orthorhombic Rb2Al2As2O7 (Imm2, #44), nitrogen incorporated on the oxygen sublattice (3-fold site), 7.14% N-doped by HSE06@PBE (remark: doubtful: differences from other cells or methods may come from unequal k-meshes, smearings or other settings) => maximum local spin moment 0.278 μB
Zr2N2ClBr, V substituting for Zr (site 1 of 2) in a sheet, 1 in 8 by PW91 => maximum local spin moment 0.797 μB
SbFeO2F2 (C2/c), +2% biaxial strain in the (100) plane, other dimensions held by r2SCAN => maximum local spin moment 4.165 μB, strain energy Es 4.332 meV atom⁻¹, ⟨σ∥⟩ (tension positive) 3.080 GPa
orthorhombic Sr2InMnO5 (Ima2, #46) by PBE+U => maximum local spin moment 3.740 μB
orthorhombic HfNbTi2O8 (Cmm2, #35), +3% shear deformation between [100] and [001] by r2SCAN+D3(BJ)-ATM => maximum local spin moment 0.308 μB
CrSe2, 2D slab by HSE06 (remark: not the ground state) => maximum local spin moment 2.950 μB
rhombohedral Ni2ZrTiO6 (R3, #146), lithium incorporated on the nickel sublattice (site 1 of 2), 1/8 substitution by PBE => maximum local spin moment 1.461 μB
α-BiFeO3, at 10 gigapascals by WC => maximum local spin moment 3.439 μB [experiment: BiFeO3 (R3c): ordered moment 3.9 μB (for Fe, give or take 0.2, including the spin that spreads onto neighbouring oxygen, at 5 K, by inelastic neutron scattering, on a single crystal)]
orthorhombic NaAgMnO2 (Cccm, #66) by PBE+U => maximum local spin moment 4.430 μB
tetragonal MgCr2O4 (I41/amd, #141) by PBEsol+U => maximum local spin moment 2.750 μB [experiment: ordered moment 2.08 μB (for Cr, neutron diffraction)]
CoCrCl6, 2D slab, uniaxial strain εxx = +1%, x ∥ shortest lattice vector by PBEsol => maximum local spin moment 2.630 μB, strain energy Es 0.324 meV atom⁻¹, σ2D (uniaxial, tensile positive) 0.383 N/m
monoclinic MgVF5 (C2/c, #15) by SCAN => maximum local spin moment 1.830 μB
hexagonal SrMnO3 (P63/mmc, #194) by WC => maximum local spin moment 2.548 μB [experiment: SrMnO3 (cubic, Pm-3m): ordered moment 2.6 μB (for Mn, 77 K)]
monoclinic Cs2Cu3VF12 (C2/m, #12) by PBE+U => maximum local spin moment 0.990 μB
tetragonal Dy2O2Te (I4/mmm, #139) by PBE (remark: doubtful: the run may have ended in a false, metastable or unconverged electronic or spin state) => maximum local spin moment 4.737 μB
Ca4VO6 (R-3c) by r2SCAN => maximum local spin moment 0.920 μB
triclinic Cs6MnGe2O8 (P-1, #2) by r2SCAN => maximum local spin moment 4.450 μB
rhombohedral MnSe (R-3m, #166), cell parameters taken from MnS by WC+U => maximum local spin moment 4.334 μB
tetragonal VHfZrNbO8 (I-4, #82), at 6 gigapascals by PBEsol => maximum local spin moment 1.349 μB
tetragonal Nb9Fe2Ni2Si (I4/mcm, #140) by PBE => maximum local spin moment 1.380 μB
Mn2VP2O9 (I4cm) by r2SCAN => maximum local spin moment 4.550 μB
rhombohedral Ag3Co3CrO8 (R-3m, #166) by PBE+U => maximum local spin moment 2.110 μB
NiClBr, sheet, two layers, turned 180°, Cl over Br by LDA => maximum local spin moment 1.333 μB, interlayer binding energy of the bilayer 0.104 J m-2
cubic HfNiGe (F-43m, #216), cell parameters taken from HfNiSn by vdW-DF-cx => maximum local spin moment 0.000 μB
monoclinic VCuBr2F (P2/m, #10) by AM05+U => maximum local spin moment 2.715 μB
rhombohedral Fe2Co4InAl (R-3m, #166), +3.6% (0001) biaxial strain by LDA => maximum local spin moment 2.905 μB